* V(110)/Sr-terminated SrHfO3(101) (orthorhombic perovskite structure) interface: r²SCAN+rVV10 (remark: this method failed a lab check: a work of adhesion's change between two substrates) work of separation 1.49 J/m², work of adhesion (capped at twice the metal surface energy) 1.49 J/m², contact angle (CA) 119 °
* Ti3VB4 in Cm, no. 8, ε_[100] = +1.5%, uniaxial: SevenNet-l3i5 (machine-learned potential) V/N 10.2 A^3/atom
* FePtPdNi5 in P4/mmm, no. 123: TM net magnetization 0.85 μ_B/atom
* RaSr5Te6 in C2/m: r²SCAN+rVV10 principal EFG component Vzz at the Ra site 0.91 ×10²¹ V/m², η of the EFG at Ra 0.60
* Sc3Ni6Ga2 in Im-3m: DFT (r2SCAN) real permittivity ε′ at 633 nm -15, imaginary relative permittivity (2nk) at 633 nm 29
* BaCuFeF7 in C2: r²SCAN+U E above hull 0.0 meV/atom, density 4.93 g/cm³
* CoRh3Pt2 in C2/m, no. 12: hybrid DFT (HSE06) calculated band gap Eg 0.00 eV
* CoGe2F6 in C2/c, no. 15: r²SCAN+U principal EFG component Vzz at the Co site 8.93 ×10²¹ V/m², η of the EFG at Co 0.17, Co quadrupolar coupling constant CQ (absolute value) 90.7 MHz, maximum cobalt nuclear quadrupole resonance (NQR) frequency 19.4 MHz, principal EFG component Vzz at the Ge site -18.7 ×10²¹ V/m², η of the EFG at Ge 0.64
* USnN in P4/nmm, no. 129: DFT (r2SCAN) V/N 20.6 A^3/atom
* KCuC2 in P4/mmm, no. 123: DFT (LDA) lowest ω_opt(Γ) (< 0 if imaginary) 60.13 cm⁻¹
* Ca2Ge in Fm-3m, interstitial Ca: hybrid DFT (HSE06) (remark: further charges may be stable) (2+/1+) defect level above the top of the valence band 0.93 eV, (2+/1+) defect level below the bottom of the conduction band 0.10 eV, (1+/0) defect level above the top of the valence band 1.01 eV, (1+/0) defect level below the bottom of the conduction band 0.02 eV
* Sr2UZrO6 in P21/c: hybrid DFT (HSE06) max abs(m) in U atomic spheres 1.66 μ_B
* ordered Sr0.5Ca1.5Au in Pmc21, no. 26: DFT (r2SCAN) real permittivity ε′ at 633 nm -11, imaginary relative permittivity (2nk) at 633 nm 12
* GaAl2N3 in P63mc, -1% biaxial strain in the (0001) plane: AM05 calculated band gap Eg 3.19 eV; vs experiment: GaAl2N3 (alloy, P63mc): band gap 4.87 eV (film, optical transmittance and reflectance)
* ordered Cd0.75Zn0.25Te in P-43m, no. 215: DFT (r2SCAN) lowest ω_opt(Γ) (< 0 if imaginary) 36.27 cm⁻¹, mean κ_lat (T = 300 K) 5.190 W/(m·K), isotopically pure lattice thermal conductivity κ_pure at 300 K, averaged over x, y and z 5.274 W/(m·K)
* La2SnS5 in Pbam, no. 55, electrons: HSE06+SOC maximum S²σ/τ at 300 K 1.9 ×10¹⁰ W/(m K² s), maximum S²σ/τ at 600 K 5.5 ×10¹⁰ W/(m K² s)
* Sr6CaZr(BO3)6 in R-3, no. 148: GW (G0W0 from r²SCAN) calculated minimum direct band gap 7.43 eV, quasiparticle residue at the top of the valence band 0.79, CBM quasiparticle weight Z 0.82, calculated Eg (with SOC) 7.39 eV, calculated SOC-corrected minimum direct gap 7.41 eV
* BeTe in F-43m: DFT (r2SCAN) Fröhlich α for holes 0.23, electron Fröhlich coupling constant 0.22
* Ti3WB4(001) surface in Pm, no. 6, outermost layer Ti, subsurface B, B, Ti and W: DFT (r2SCAN) work function φ 2.89 eV
* TiNi4Cu in F-43m: HISS V/N 11.5 A^3/atom
* Na4SeO5 in P-1, no. 2: DFT (r2SCAN) CBM effective mass 0.59 m0
* YAt2Br in C2/m: r²SCAN+rVV10 Br quadrupolar coupling constant CQ (absolute value) 74.4 MHz, maximum bromine nuclear quadrupole resonance (NQR) frequency 37.5 MHz
* Al(100) (Fm-3m)/FeSi(100) (P213) Schottky contact: r²SCAN+rVV10 with HSE06 band edges (remark: this method failed a lab check: a barrier's change between two metals on one substrate) electron Schottky barrier 0.781 eV, hole Schottky barrier 0.675 eV
* MgCoCuZn2As3 in Pmm2, no. 25: r²SCAN+rVV10 (remark: the magnetic order is undecided) net magnetization 0.09 μ_B/atom
* Li2CaI4 in C2/m, no. 12: hybrid DFT (HSE06) (remark: without LO-TO splitting) ω_max(Γ) 306 cm⁻¹
* Zn4SiN4 in Pnma: DFT (r2SCAN) formation energy from the elements -0.37 eV atom⁻¹
* FeThCl6 in C2/c: hybrid DFT (HSE06) max abs(m) in Fe atomic spheres 3.62 μ_B
* ordered Cd0.5Hg0.5Te in P3m1, no. 156, S_Te (site 4 of 6), 1 in every 24 substituted: BLYP (remark: doubtful: it includes the strain energy of another functional's geometry) substitution energy 0.12 eV
* Ba5Mn5O14 in Ama2, no. 40: r²SCAN+U separation of the two highest valence bands in the VBM spin channel 0.00 eV
* Sr2Cu3AuSn4 in P-4m2: DFT (r2SCAN) wavelength of the dip in R(λ) 520 nm, reflectance at the local minimum of the reflection spectrum 38 %
* NaGeSi2BO8 in P-1, no. 2: hybrid DFT (HSE06) calculated minimum direct band gap 6.49 eV
* Pa3UN7 in Cmcm: DFT (r2SCAN) principal EFG component Vzz at the U site 83.8 ×10²¹ V/m², η of the EFG at U 0.14